DFT results

Compound; Space group; System; Functional; Volume [Å³ per atom]; observed
beta-MgPd3; Pm-3m; -; r2SCAN; 15.2; -
rutile-type silica; -; pressurized to 4 GPa; PBEsol; 7.8; SiO2 (P42/mnm) at ambient pressure: volume = 7.77 Å³/atom (300 K, diffraction)
TiNbAl; P63/mmc; -; r2SCAN; 16.7; -
LaRh2Ge2; I4/mmm; -; r2SCAN+rVV10; 18.5; -